VTiNbS6 (Cm), -2.25% axial strain in the [010] direction by rev-vdW-DF2 → longest distance from Ti to its first shell of neighbours 2.485 Å, mean transverse strain 0.548 %
CdZnS2 (Pna2_1), H at an interstitial site (H_{i}) by HSE → transition level above valence band (+1/-1) 2.20 eV, transition level below conduction band (+1/-1) 0.49 eV
TiS3 (Cmcm), electrons by r2SCAN+SOC (remark: The undoped crystal's own electrons and holes change the coefficient by 10 μV/K or more up to 10¹⁹ per cm³ at 600 K and up to 10²⁰ at 900 K, and the second set's often at heavier doping and lower temperature too. Those values, of which some even have their sign reversed, hang on the gap, and on giving electrons and holes the same relaxation time. r2SCAN usually makes a gap too narrow. HSE06 gives these bands a gap of 1.00 eV) → highest power factor over relaxation time (300 K) 5.9 ×10¹⁰ W/(m K² s), highest power factor over relaxation time (600 K) 16 ×10¹⁰ W/(m K² s), highest power factor over relaxation time (900 K) 30 ×10¹⁰ W/(m K² s)
MgZn3Te4 (I-42m) by G0W0 with spin-orbit coupling → calculated band gap 2.6 eV [observed: MgZn3Te4 (alloy, F-43m): band gap = 2.4 eV (UV-vis-NIR transmittance)]
Ag2ZnSnS4 (I-42m) by r²SCAN → binding energy of a hydrogen-like donor 22.5 meV, orbital radius of a hydrogen-like donor 32.8 Å, static permittivity that screens a point charge 9.7
La2AlGe (Amm2) by r²SCAN (remark: without LO-TO splitting) → highest zone-center phonon 268 cm-1
Al2SiTe (I-42d), temperature: 300 by Boltzmann equation in PBEsol → mean lattice thermal conductivity at 300 K by the Boltzmann equation in PBEsol 13.50 W/(m K), lattice thermal conductivity in its worst direction at 300 K by the Boltzmann equation in PBEsol 11.99 W/(m K), ratio of the best direction's lattice thermal conductivity to the worst's at 300 K by the Boltzmann equation in PBEsol 1.19, mean width of the phonons, as a share of their frequency, at 300 K by the Boltzmann equation in PBEsol 0.90 %, share of the lattice thermal conductivity that is tunnelling between modes at 300 K by the Boltzmann equation in PBEsol 1.00 %
Cr12P7 (P-6) by r²SCAN → magnetic moment 0.0 μB/atom
L12 Pt3Pb by r²SCAN → interband ε2 (0.5 eV) 10, interband ε2 (0.75 eV) 14, interband ε2 (1 eV) 22, interband ε2 (1.25 eV) 30, interband ε2 (1.5 eV) 25, interband ε2 (2 eV) 38
SnGeSi4 (Cm) by EV93 → electron effective mass 0.28 m_e
Mo2Re (P-3m1) by r²SCAN → volume 15 Å³/atom
Rh2O3(II)-type Ga2O3, N on the O site (N_{O}), 8d site (0.15, 0.39, 0.4) by r2SCAN with HSE06 band edges (remark: further charges may be stable) → unpaired electrons (charge +3) 0.00, unpaired electrons (charge +2) 1, unpaired electrons (charge +1) 0.00, unpaired electrons (charge 0) 1, unpaired electrons (charge -1) 0.00
Ti2Mn2GaC3 (P6_3/mmc), double counting: fixed, bands: r2scan, kelvin: 600 by r2SCAN+DMFT at 600 K with a fixed double counting → magnetic ions' share of the states at the poorer edge of the gap by DMFT, taken as 0 if there is no gap or a wide band sets it 0.00 %
Sr4ZrTi3O12 (P4/mmm), (001) surface plane, top layer ZrO2, then SrO, from the bulk band edges by r²SCAN → surface ionization energy 5.0 eV
La3GaN (Pm-3m) by r2SCAN+rVV10 → volume 26 Å³/atom
ScRuNiGa (F-43m) by GAM → density of states within about 0.2 eV of the Fermi level 0.325 states/eV per atom, mean Fermi velocity 3.613 10⁵ m/s, shear modulus (Hill average) 81.16 GPa, Young's modulus (Hill average) 204.4 GPa, elastic constant C11 223.7 GPa, elastic constant C12 100.2 GPa